Simulation summary

[DFT-r2SCAN] SnSrGeO5 (C2/c, monoclinic): density = 5.50 g/cm³, cohesive energy = 5.19 eV/atom
[r²SCAN+rVV10] NbAlInSe5 (C2, monoclinic): density = 5.00 g/cm³, energy above competing phases = 52 meV/atom, cohesive energy = 4.19 eV/atom, states at Fermi level = 0.22 per eV per atom
[r²SCAN+rVV10] amorphous Si79Ca21 oxide (remark: a learned potential made the glass): density = 2.43 g/cm³
[DFT-r2SCAN] Sc2O5S (P2_1/c, monoclinic): density = 3.22 g/cm³, energy above competing phases = 55 meV/atom, cohesive energy = 6.03 eV/atom
[r²SCAN+U+rVV10] Fe3O3(PO4)·3H2O (P1): density = 2.93 g/cm³, energy above competing phases = 92 meV/atom [measured: Fe3(OH)6PO4 (asowskite): density 2.5 g/cm³]
[DFT-r2SCAN] Ti2N2F (I4/mmm, tetragonal): density = 4.51 g/cm³, energy above competing phases = -27 meV/atom, cohesive energy = 6.28 eV/atom, states at Fermi level = 0.39 per eV per atom
[r²SCAN+rVV10] Nb2O3F3 (C2/c, monoclinic): density = 3.89 g/cm³, energy above competing phases = -5 meV/atom, cohesive energy = 6.24 eV/atom, states at Fermi level = 0.35 per eV per atom
[r²SCAN+rVV10] amorphous Ge23In5Te72 (remark: a learned potential made the glass): density = 5.45 g/cm³
[DFT-r2SCAN] AgAlTi2O6 (C2/m): density = 4.89 g/cm³, energy above competing phases = 91 meV/atom, cohesive energy = 6.06 eV/atom
[r²SCAN+rVV10] CoMn5P5 (Cmc2_1, orthorhombic): density = 5.49 g/cm³, cohesive energy = 4.13 eV/atom, states at Fermi level = 0.342 per eV per atom
[DFT-r2SCAN] CaIrAl4As2 (R-3m): density = 5.07 g/cm³, energy above competing phases = 13 meV/atom, cohesive energy = 4.55 eV/atom, states at Fermi level = 0.10 per eV per atom
[DFT-r2SCAN] CuZrSiAs (P4/nmm, tetragonal): density = 6.62 g/cm³, energy above competing phases = 14 meV/atom, cohesive energy = 4.96 eV/atom, states at Fermi level = 0.15 per eV per atom
[r²SCAN+U] CdAg2O4 (I4_1/a, tetragonal): density = 7.52 g/cm³, energy above competing phases = -41 meV/atom
[DFT-r2SCAN] Fe14CoGa (Cmmm): density = 8.02 g/cm³, energy above competing phases = 6 meV/atom, cohesive energy = 4.62 eV/atom, states at Fermi level = 0.45 per eV per atom
[DFT-r2SCAN] RhCo2YB (P4/mmm, tetragonal): density = 7.97 g/cm³
[DFT-r2SCAN] Sm3InN (Pm-3m): density = 8.01 g/cm³, energy above competing phases = -117 meV/atom, states at Fermi level = 0.36 per eV per atom
[r²SCAN+rVV10] PbSnSeTe (P4/nmm, tetragonal): density = 7.288 g/cm³, mean distance to the nearest neighbour = 3.026 Å, lattice constant a = 4.406 Å, lattice constant c = 12.50 Å, mean distance from Pb to its 3 nearest neighbours = 3.117 Å
[DFT-r2SCAN] Zr4BN2 (C2/m, monoclinic): density = 6.47 g/cm³, energy above competing phases = 62 meV/atom, cohesive energy = 6.83 eV/atom, states at Fermi level = 0.34 per eV per atom
[DFT-r2SCAN] Sn5Sr4Ge2 (P2/m, monoclinic): density = 5.40 g/cm³
[DFT-r2SCAN] Mn4WSb4 (I4/m, tetragonal): density = 7.82 g/cm³, energy above competing phases = 178 meV/atom, cohesive energy = 3.48 eV/atom, states at Fermi level = 0.36 per eV per atom
[r²SCAN+rVV10] amorphous Sn77Ga12In11 oxide (remark: a learned potential made the glass): density = 6.474 g/cm³, Young's modulus = 131.438 GPa, mean coordination of the cations = 5.752, mean bond length = 2.062 Å, formation energy = -1.767 eV/atom
[r²SCAN+rVV10] amorphous Hf64Mg26Al10 oxide (remark: a learned potential made the glass): density = 7.690 g/cm³, Young's modulus = 141.237 GPa, mean coordination of the cations = 5.792, mean bond length = 2.063 Å, formation energy = -3.516 eV/atom
[DFT-PBEsol] In2CdAg3Pd3Pt3 (Cmm2, orthorhombic): density = 13.38 g/cm³, mean distance to the nearest neighbour = 2.768 Å, lattice constant a = 4.204 Å, lattice constant b = 12.64 Å, lattice constant c = 7.335 Å, mean distance from the Cd site to its 12 nearest neighbours = 2.841 Å
[DFT-r2SCAN] AuCuPdZr (Pmn2_1, orthorhombic): density = 11.73 g/cm³, cohesive energy = 4.82 eV/atom, states at Fermi level = 0.461 per eV per atom
[DFT-r2SCAN] Sc3Ti13C8 (Pm-3m): density = 4.27 g/cm³, energy above competing phases = 82 meV/atom, cohesive energy = 6.25 eV/atom, states at Fermi level = 0.52 per eV per atom
[r²SCAN+rVV10] amorphous Ti71Al20Nb9 oxide (remark: a learned potential made the glass): density = 3.92 g/cm³
[DFT-r2SCAN] D022 Pt3Ta: density = 20.41 g/cm³, energy above competing phases = 12 meV/atom, cohesive energy = 7.01 eV/atom, states at Fermi level = 0.35 per eV per atom
[DFT-r2SCAN] Pt6CrY (P4/mmm, tetragonal): density = 17 g/cm³
[DFT-r2SCAN] AlSr2SbO5 (P2_1/c, monoclinic): density = 4.69 g/cm³, energy above competing phases = 79 meV/atom, cohesive energy = 5.37 eV/atom
[DFT-r2SCAN] CuPt6CaB2 (P6/mmm, hexagonal) (remark: elastically unstable): density = 14.7 g/cm³
[DFT-PBEsol] TiSrN2 (P4/nmm, tetragonal): density = 4.778 g/cm³, mean distance to the nearest neighbour = 2.066 Å, lattice constant a = 3.855 Å, lattice constant c = 7.646 Å, mean distance from the Sr site to its first shell of neighbours = 2.579 Å [measured: a = 3.882, c = 7.701 Å (powder, diffraction)]
[DFT-r2SCAN] Nd2Cd6O9 (P-31m): density = 6.43 g/cm³, energy above competing phases = 123 meV/atom